Computed values

Crystal, Space group, Case, Theory, Remark, Result, measured
Bi3O4Br, P4/mmm, -, PBEsol, -, minimum optical phonon frequency ω_min at the Γ point (imaginary modes negative) 55.24 1/cm; average high-frequency dielectric constant 6.840; isotropically averaged refractive index n(λ → ∞) 2.615; optical birefringence (extraordinary minus ordinary) -0.193, -
Ba3ThSe5S2, No. 44, bromine atom occupying a sulfur lattice site (BrS), r2SCAN+rVV10 with HSE06 band edges, -, "ZPL energy for electron capture by the 0 charge state 1.61 eV; d_FC (electron capture, initial charge state 0) 0.58 eV; average vibrational quantum for electron capture by a centre of charge 0 20 meV; lower bound on the Huang–Rhys factor S for electron capture in charge state 0 28.7; classical barrier for nonradiative electron capture in the 0 charge state 0.46 eV; E_em (radiative e⁻ capture, initial charge 0) 1.03 eV", -
titanium zirconium tin phosphide TiZrSn2P2, No. 99, -, HSE06, -, minimum optical phonon frequency ω_min at the Γ point (imaginary modes negative) -68.74 1/cm, -
SmAsO4, I41/a, -, r2SCAN, without LO-TO splitting, ω_max(Γ) 833 1/cm, SmAsO4 (I41/amd): highest zone-centre phonon 879 cm⁻¹ (polarised Raman)
intermetallic FeNiRhCu, No. 216, -, r2SCAN+SOC, -, magnetization due to electron spin 1.07 T, -
intermetallic TiTa2Mo, No. 71, -, r2SCAN+rVV10, -, magnetic moment per atom 0.00 Bohr magnetons per atom, -
cristobalite-like GeSe2, I-42d, -, r2SCAN+rVV10, -, lattice thermal conductivity κ_a at 300 K from r2SCAN BTE calculations 3.02 W m-1 K-1; r2SCAN lattice thermal conductivity κ_L in the b direction at 300 K from the phonon Boltzmann equation 3.02 W m-1 K-1; c-axis lattice thermal conductivity at 300 K from the Boltzmann transport equation with r2SCAN 4.75 W m-1 K-1; r2SCAN BTE mean free path Λ_50 at 50% thermal conductivity accumulation at 300 K 27.5 nm; direction-averaged phonon thermal conductivity of the isotopically pure crystal at 300 K from the Boltzmann transport equation with r2SCAN 3.72 W m-1 K-1; four-phonon scattering fraction for heat-carrying modes at 300 K from the Boltzmann transport equation with r2SCAN 12.0 %, -
F-43m SiC(110) on Pnma LaRhO3(100), -, -, r2SCAN+rVV10 with HSE06 band edges, -, valence band lineup (SiC measured from LaRhO3) 0.296 eV; conduction band lineup (SiC measured from LaRhO3) 0.373 eV, -
nickel gallium oxide NiGaO3, No. 2, -, r2SCAN+U, -, stiffness coefficient c11 359 GPa; stiffness coefficient c12 164 GPa; stiffness coefficient c13 138 GPa; stiffness coefficient c22 346 GPa; stiffness coefficient c23 133 GPa; stiffness coefficient c33 333 GPa, -
cesium potassium cobalt fluoride Cs2KCoF6, No. 71, -, HSE06, -, maximum absolute local magnetic moment on Co (atomic-sphere integration) 3.22 μ_B; maximum absolute local magnetic moment on F (atomic-sphere integration) 0.10 μ_B, -
lanthanum ruthenium fluoride LaRuF6, No. 225, -, r2SCAN shifted to the HSE06 gap, -, refractive index extrapolated to infinite wavelength 1.48; electronic dielectric constant 2.20; real part of the complex refractive index at 589 nm 1.50; direct-transition absorption onset at α = 1 × 10⁴ cm⁻¹ 4.16 eV; calculated E_onset − E_g 1.48 eV; direct-transition absorption onset at α = 10 × 10⁴ cm⁻¹ 5.40 eV, -
intermetallic YHfPt2, No. 11, -, r2SCAN, -, hyperbolic window width 0.00 eV; mean interband ε″ (800–2500 nm) 36, -